Calculated properties

crystal & space group & system & method & remark & result & experimental value \\
\hline
nickel boride Ni$_2$B & I4/mcm & external pressure of 8 GPa & r2SCAN+SOC & - & V/N 8.3 Å³ per atom & Ni2B (I4/mcm) at ambient pressure: volume = 8.82 Å³/atom (diffraction) \\
BaSr3Pd2O4F4 & P4mm & - & r2SCAN & - & mean net atomic charge of Ba from Bader analysis 1.60 e; mean net atomic charge of Sr from Bader analysis 1.66 e; mean net atomic charge of Pd from Bader analysis 0.78 e; mean net atomic charge of O from Bader analysis -1.17 e; mean net atomic charge of F from Bader analysis -0.86 e & - \\
Ta2Nb2Pd & I4/mmm & - & r2SCAN & - & DOS at E$_F$ 0.79 per eV per atom & - \\
full-Heusler Ni$_2$TiIn & - & - & r2SCAN & - & ΔH$_f$ -0.37 eV/atom & formation enthalpy = -114 kJ/mol (298 K, direct reaction calorimetry) \\
Cr-Co-Ni-Ga compound CrCoNiGa & F-43m & - & r2SCAN & - & ε$_2$^inter(3 eV) 13; ε$_2$^inter(5 eV) 8.3 & - \\
Rb2MnSe2 & Ibam & - & r2SCAN+rVV10 & - & vibrational free energy at 50 K 19 meV/atom; vibrational free energy at 100 K 11 meV/atom; vibrational free energy at 200 K -18 meV/atom; vibrational free energy at 298 K -59 meV/atom; vibrational free energy at 600 K -230 meV/atom; vibrational free energy at 1000 K -516 meV/atom & - \\
barium aluminum silicide BaAl$_2$Si$_2$ & Cmcm & - & r2SCAN & - & transition temperature T$_c$ calculated with μ* set to 0.10 0.80 K; transition temperature T$_c$ calculated with μ* set to 0.16 0.17 K & - \\
C-type Lu$_2$O$_3$ & - & interstitial Li, in the growth regime where the defect forms most readily & r2SCAN with HSE06 band edges & - & formation energy (E$_F$ = E$_g$/2) -0.75 eV & - \\
Si-Al-O-N glass (cation ratio Si:Al = 89:11, N/(N+O) = 0.09) & - & - & r2SCAN & a learned potential made the glass & static k value 4.43 & - \\
Hf-Ni-Pt-Cu compound HfNiPtCu & I-4m2 & (101)-oriented surface, Ni-terminated, with Hf beneath & r2SCAN & - & E$_{vac}$ − E$_F$ 4.36 eV & - \\
LaGe$_2$NbO$_8$ & I-4 & - & HSE06 & doubtful & conduction-band effective mass 1.73 m₀ & - \\
cesium actinium scandium selenide Cs$_2$AcScSe$_4$ & P2/m & - & r2SCAN+rVV10 & - & distance to the convex hull 59 meV/atom; E$_{coh}$ 4.48 eV/atom; crystallographic density D$_x$ 5.28 g/cm3; energy of formation including the spin-orbit interaction -1.925 eV/atom & - \\
NaLi$_3$B$_2$F$_{10}$ & C2/m & -0.5% equibiaxial strain in (001) & BEEF-vdW & - & V/N 11.4 Å³ per atom & - \\
B–N glass (59 at.% B and 41 at.% N, density 3.317 g/cm³) & - & - & r2SCAN with HSE06's shift & a learned potential made the glass; this method failed a lab check: refractive index & n(633 nm) 2.692 & - \\
Sc2Ir5P2 & P4/mmm & - & r2SCAN & - & mean net atomic charge of Sc from Bader analysis 1.72 e; mean net atomic charge of Ir from Bader analysis -0.65 e; mean net atomic charge of P from Bader analysis -0.10 e & - \\
2H-WS2 & P63/mmc & C on S's site next to Nb on W's site & r2SCAN & - & pairing energy (positive means attraction) for (C$_{S}$–Nb$_{W}$)[−] from C$_{S}$[0] + Nb$_{W}$[−] -0.24 eV; pairing energy (positive means attraction) for (C$_{S}$–Nb$_{W}$)[2−] from C$_{S}$[−] + Nb$_{W}$[−] -0.78 eV & - \\